DFT results

Crystal  Symmetry  Functional  Remark  Result  experiment
ordered Rb0.5K0.5SbS2  C2  r2SCAN+rVV10  -  average electron effective mass 0.66 mₑ  -
NaSi3BO8  P-1  PET-OMAD, Reuss's bound at 300 K, on a structure that the potential relaxed and DFT didn't  -  bulk elastic modulus 61 GPa  bulk modulus 68.7 GPa (triclinic feldspar, B ordered in T1o, high-pressure powder X-ray diffraction)
Pd4PbSb3(101) surface  Imm2  RPBE  -  RPBE adsorption energy of OH 0.38 eV; RPBE adsorption energy of OOH 3.76 eV; ΔE_OH* − ΔE_OOH* calculated with RPBE -3.378 eV  -
Co3Ni4Al7  P4mm  LDA  doubtful: it includes the strain energy of another functional's geometry  E_form -0.7 eV/atom  -